Computed values

Calculations on PbCrO4 [P21/c] with DFT-HSE06 yield a theoretical lowest direct bandgap of 2.83 eV. Experimentally, it has a band gap of 2.3 eV.

Calculations on Ga substituting for Sn in SnSi7 [I-42m] (1 in 4) with SevenNet-l3i5 (machine-learned potential) yield a ΔE_sub of -0.52 eV.

Calculations on Sr2ScBiO6 [R-3] with DFT-r2SCAN yield a V/N of 13.8 A^3/atom.

Calculations on orthorhombic Au2O3(110)/tetragonal BaCu2O2(001) with r2SCAN+rVV10 with HSE06 band edges yield a valence-band edge of Au2O3 above that of BaCu2O2 of -0.38 eV and a conduction-band edge of Au2O3 above that of BaCu2O2 of -0.46 eV.

With r2SCAN+rVV10, we obtain for Cs2LaNpS4 [P-3m1] an energy above the convex hull of 2 meV atom⁻¹, a cohesive energy Ec of 4.93 eV per atom, a mass density of 5.10 g/cm3 and an E_form (SOC) of -2.035 eV per atom.

Calculations on CaRh4Bi12 [Im-3] with r2SCAN+rVV10 yield a G-modulus of 35.4 GPa, an elastic modulus (E) of 92.7 GPa, a ν of 0.31, a mass density of 10.7 g/cm3, a bulk modulus of elasticity of 81.2 GPa and a universal anisotropy index A^U of 0.61.

Calculations on Ag5Al [P4/mmm] (pressurized to 3 GPa) with DFT-HSE06 (remark: without LO-TO splitting) yield a highest-frequency Γ mode without LO–TO splitting of 246 cm⁻¹.

With r2SCAN+rVV10, we obtain for the interface between CuPd(110) and ScN(001) (remark: this method failed its lab check) an ideal work of separation of 1.81 J/m², an interfacial work of adhesion (bounded above by 2γ of the metal) of 1.81 J/m² and an equilibrium wetting angle θeq of 94 °.

With G0W0 with the Bethe-Salpeter equation (from r2SCAN), we obtain for CaBe(CO3)2 [C2221] a lowest direct exciton energy (G0W0+BSE) of 6.85 eV and a theoretical binding energy of the exciton associated with the optical gap of 2.24 eV.

With r2SCAN with HSE06 band edges, we obtain for gallium-site magnesium (MgGa) in CuAu-ordered GaAs0.5P0.5 (at the allowed chemical potentials that minimize its formation energy) (remark: further charges may be stable) a formation energy E_f of the defect with charge -1 for a Fermi level at the top of the valence band of 1.26 eV.

With r2SCAN+rVV10, we obtain for Cd(N2H5)2(SO4)2 [P-1] a C45 of 0.3 GPa, a C46 of 4.5 GPa and a C56 of 4.7 GPa.

Calculations on Ti2Mo2C3 [C2/m] (lattice fixed to that of Ti2Cr2C3) with DFT-r2SCAN yield an average nearest-neighbor distance ⟨dNN⟩ of 1.952 angstrom and a ⟨dNN⟩ (Mo site, 4-fold coordination) of 2.037 angstrom.

With DFT-r2SCAN, we obtain for SmIr2P2 [P4/nmm] a bulk modulus B0 of 199 GPa.

With r2SCAN+U, we obtain for a neutral oxygen vacancy (VO) in FeNbO4 [C2/m] (Wyckoff position 4i (0.26, 0, 0.65), O-rich limit) a change in net magnetic moment of 0.0 μ_B.

Calculations on Zr2TiPdN [P4/mmm] with DFT-r2SCAN yield a Vzz at the Zr nucleus of -12.4 ×10²¹ V/m², an EFG asymmetry parameter η at the Zr site of 0.24, a size of the Zr NMR quadrupolar coupling CQ of 52.6 MHz, a highest-frequency Zr NQR line of 15.6 MHz, a Vzz at the Ti nucleus of -10.6 ×10²¹ V/m² and an EFG asymmetry parameter η at the Ti site of 0.00.

With DFT-r2SCAN, we obtain for LaNiZn2 [R3m] an unscreened Drude plasma frequency ħω_p of 4.28 eV, a smallest eigenvalue of the unscreened plasma frequency tensor of 2.77 eV, an energy of the lowest-lying plasmon of 11.90 eV, a LSPR quality factor −ε′/ε″ (λ = 633 nm) of 0.70, a solar absorptance of an opaque sample of 37 % and a luminous transmittance of a 10 nm thick film of 33 %.

With r2SCAN+U, we obtain for Bi2NpMoO8 [C2/m] a mean Bi Bader volume of 17.5 Å³, a mean Np Bader volume of 14.9 Å³, a mean Mo Bader volume of 11.4 Å³ and a mean O Bader volume of 14.7 Å³.

Calculations on C17H16Cl2FePdS2 [P-1] with r2SCAN+rVV10 yield a per-atom electron population of the occupied Fe(3d) states of 6.7, a barycentre of the filled part of the Fe 3d band referenced to the valence band edge Ev of -0.63 eV, a per-atom electron population of the occupied Pd(4d) states of 8.9, a barycentre of the filled part of the Pd 4d band referenced to the valence band edge Ev of -2.33 eV, a per-atom electron population of the occupied C(2p) states of 3.1 and a per-atom electron population of the occupied H(1s) states of 0.7.

Calculations on Rb2NaFeF6 [Fm-3m] with r2SCAN+U yield a C11 of 88.6 GPa, a C12 of 27.4 GPa and a C44 of 27.0 GPa.

With DFT-r2SCAN, we obtain for PdTl2 [I4/mcm] a Vzz at the Pd nucleus of -4.57 ×10²¹ V/m², an EFG asymmetry parameter η at the Pd site of 0.00, a size of the Pd NMR quadrupolar coupling CQ of 72.9 MHz, a highest-frequency Pd NQR line of 21.9 MHz, a Vzz at the Tl nucleus of -28.7 ×10²¹ V/m² and an EFG asymmetry parameter η at the Tl site of 0.71.

With r2SCAN+D3(BJ), we obtain for C6H4BCl3N2Se [C2/m] (pressurized to 1.5 GPa) a unit-cell parameter a of 14.96 angstrom, a unit cell dimension b of 6.816 angstrom, a cell parameter along the c axis of 9.789 angstrom, a mass density of 2.270 g/cm3, an average nearest-neighbor distance ⟨dNN⟩ of 1.343 angstrom and a shortest C–neighbor distance in the first coordination shell of 1.076 angstrom. In experiments on C6H4BCl3N2Se (C2/m), a = 15.302, b = 7.259, c = 10.037 Å (single crystal, single-crystal X-ray diffraction, on the paper's own axes).

Calculations on ScRhZn4 [F-43m] with TASK yield a theoretical minimum direct band gap of 0.725 eV.

With DFT-r2SCAN, we obtain for Ti3CBi [Cmcm] a C_abs/V of a small sphere in water (400–700 nm) of 14 μm²/μm³ and a C_abs/V of a small sphere in water (700–1350 nm) of 6.0 μm²/μm³.

With MACE-MPA-0 (machine-learned potential), we obtain for α-Pt2Si (+2% axial strain along [001] at fixed cross-section) a frequency of the lowest Γ-point optical mode (negative values denote imaginary frequencies) of 133.9 cm⁻¹.

Calculations on ordered Sn0.375Ge0.625 [R3m] with DFT-r2SCAN (remark: without LO-TO splitting) yield a highest-frequency Γ mode without LO–TO splitting of 269 cm⁻¹.

Calculations on Ti3TaRu4 [I4/mmm] with DFT-r2SCAN yield a C11 of 392 GPa, a C12 of 194 GPa, a C13 of 137 GPa, a C33 of 454 GPa, a C44 of 98.8 GPa and a C66 of 158 GPa.

With r2SCAN+rVV10 with HSE06 band edges, we obtain for tellurium-site nitrogen (NTe) in Na3NdSc2Te6 [C2/m] (8j site at (0.25, 0.18, 0.27), most favorable growth conditions for the defect) a formation energy E_f of the defect with charge +1 for a Fermi level at the top of the valence band of 2.94 eV, a formation energy E_f of the defect with charge 0 for a Fermi level at the top of the valence band of 2.35 eV and a formation energy E_f of the defect with charge -1 for a Fermi level at the top of the valence band of 2.37 eV.

Calculations on a neutral tin vacancy (VSn) in stannite Ag2ZnSnS4 (Sn-rich limit) with DFT-r2SCAN yield an unrelaxed defect formation energy of 5.92 eV.

With DFT-r2SCAN, we obtain for NbNi3Pt4 [I4/mmm] a total DOS at the Fermi energy calculated with SOC of 0.71 per eV per atom and an E_coh (SOC) of 5.44 eV per atom.

Calculations on Ta2VMo [Fm-3m] with DFT-r2SCAN yield an interband contribution to ε2 at 3 eV of 21 and an interband contribution to ε2 at 5 eV of 14.

With DFT-r2SCAN, we obtain for NaInOSe [Pmc21] an enthalpy of formation of -1.37 eV per atom.

Calculations on Ba2PtSn3 [Fmmm] with DFT-r2SCAN yield a C_abs/V of a small sphere in water (400–700 nm) of 16 μm²/μm³ and a C_abs/V of a small sphere in water (700–1350 nm) of 5.6 μm²/μm³.